- BaAlGeH [No. 156], +1.5% strain along the [0001] axis, no transverse cell relaxation: TASK theoretical band gap 1.4 eV
- Zr2NiRuSb2 [No. 122], hole transport: HSE06 + SOC S at carrier concentration 1e+18 cm⁻³ and T = 900 K 260 uV/K, S at carrier concentration 1e+19 cm⁻³ and T = 900 K 529 uV/K, S at carrier concentration 1e+20 cm⁻³ and T = 900 K 353 uV/K, S at carrier concentration 1e+21 cm⁻³ and T = 900 K 190 uV/K
- CaPdF6 [No. 225], (111) plane strained biaxially by +3%: r2SCAN average volume per atom 18 Å^3/atom; vs experimental value: unstrained CaPdF6 (R-3): volume = 14.18 Å³/atom (diffraction)
- Sc4NiIr2 [No. 166]: r2SCAN worst-axis resistivity scaling figure of merit ρ_0 × λ 14.6 ×10⁻¹⁶ Ω m²
- LaScGa3 [No. 63]: r2SCAN density of states at the Fermi energy 0.39 per eV per atom
- ordered Ba0.8Ca0.2Se [No. 139], in the Ba4CaTe5 lattice: r²SCAN+D4 average ε_∞ 4.500, polarization-averaged long-wavelength refractive index 2.121, birefringence (n_e − n_o) -0.004
- Mg5TiPd6 [No. 65]: r2SCAN interband imaginary permittivity ε″ at 3 eV 9.4, interband imaginary permittivity ε″ at 5 eV 4.9
- BaCoSe2O8 [No. 148], spin spiral with a rotation angle of 120°: B1WC largest on-site spin moment 2.685 Bohr magnetons, total energy relative to the calculation initialised with parallel magnetic moments 1.784 meV per Co atom
- MgHg3Te4 [P-43m], (100) surface, ending in half a plane of Hg over 2 Te, from the bulk band edges: r²SCAN+rVV10 surface electron affinity 4.8 eV
- rubidium tetrachlorogallate (RbGaCl4) [No. 62], conduction-band electrons: HSE06 + SOC S at carrier concentration 1e+18 cm⁻³ and T = 300 K -411 uV/K, S at carrier concentration 1e+19 cm⁻³ and T = 300 K -220 uV/K, S at carrier concentration 1e+20 cm⁻³ and T = 300 K -73 uV/K, S at carrier concentration 1e+21 cm⁻³ and T = 300 K -30 uV/K
- ScAuAg [No. 107]: r2SCAN DOS within ~0.2 eV of E_F 0.349 states/eV per atom, mean magnitude of the group velocity on the Fermi surface 5.746 10⁵ m/s
- TiGaAl2 [No. 139], in the ZrGaAl2 lattice: AM05 DOS within ~0.2 eV of E_F 0.421 states/eV per atom, mean magnitude of the group velocity on the Fermi surface 5.044 10⁵ m/s
- ordered BaGe0.5Si0.5 [No. 38]: r2SCAN mean Bader charge on barium atoms 1.12 e, mean Bader charge on germanium atoms -1.15 e, mean Bader charge on silicon atoms -1.10 e
- ZrCrAs2 [No. 164]: r2SCAN ε_1 at 633 nm 1.0, imaginary part of the relative permittivity at 633 nm 12
- sodium tellurate (Na2TeO4) [No. 121]: HSE06+BSE E_b^exc of the direct-exciton ground state 2.925 eV, E_opt (first bright exciton) 2.996 eV
- Ta2Cd [No. 139]: r2SCAN DOS within ~0.2 eV of E_F 1.016 states/eV per atom, mean magnitude of the group velocity on the Fermi surface 3.450 10⁵ m/s, C11 181.6 GPa, C12 189.7 GPa, C13 108.2 GPa, C33 179.9 GPa
- TlBi2NpO8 [No. 12]: r²SCAN shifted to the HSE06 gap + SOC theoretical absorption edge offset above E_g 0.15 eV, direct absorption onset at α = 10 μm⁻¹ 1.53 eV, direct absorption coefficient at 589 nm 6.3 per μm, photovoltaic efficiency limit of a 0.5 μm film from direct optical transitions 27.8 %
- ScGa3N4 [Cm], Si on Ga's site, site 2a at 0.5 0 0.49, in the growth that favours it most: r²SCAN with HSE06 band edges (remark: further charges may be stable) E_form (E_F at midgap) -0.84 eV
- AgSn2As3 [No. 9]: r²SCAN+rVV10 C44 18.9 GPa, C55 19.1 GPa, C66 25.3 GPa, C15 6.9 GPa, C25 -7.3 GPa, C35 -1.0 GPa
- Sc8Se7N [No. 139], distant pair: HSEsol DOS within ~0.4 eV of E_F 0.417 states/eV per atom
- Y2ScIr2 [P4/mbm]: r2SCAN reflectance dip wavelength 560 nm, dip reflectivity R_dip 52 %
- Sr2Au2Zn3 [No. 12]: r2SCAN density of states at the Fermi energy 0.50 per eV per atom
- Ac3Mg2VO9 [P-3m1]: r²SCAN shifted to the HSE06 gap theoretical absorption edge offset above E_g 0.22 eV, direct absorption onset at α = 10 μm⁻¹ 3.30 eV, direct absorption coefficient at 589 nm 0.00 per μm, photovoltaic efficiency limit of a 0.5 μm film from direct optical transitions 7.4 %
- NiCr2Se4(100) surface [No. 12], terminated by a half layer of Ni over Se, from the bulk band edges: r2SCAN surface electron affinity 4.8 eV